DFT results

* beta-TeO3: r2SCAN+D3(BJ) V/N 11.4 Å³/atom [observed: volume 11.27 Å³/atom (diffraction)]
* BaPtZnGa in R3m: r2SCAN meta-GGA V/N 24.5 Å³/atom
* Mn2Au2Te in I-4m2: r2SCAN+rVV10 V/N 22.3 Å³/atom
* GaCdCuS3 in Cm: GGA-PBEsol V/N 20.2 Å³/atom
* Bi2Te2Se0.733S0.267 in R-3m, configurationally random alloy: r2SCAN+rVV10 V/N 32.7 Å³/atom
* Pu3AcK2O12 in R-3m: r2SCAN meta-GGA V/N 17.1 Å³/atom
* WSrO4 in Ia-3d: r2SCAN+U V/N 17.0 Å³/atom
* CaLa3Co in Pm-3m: r2SCAN meta-GGA V/N 34.9 Å³/atom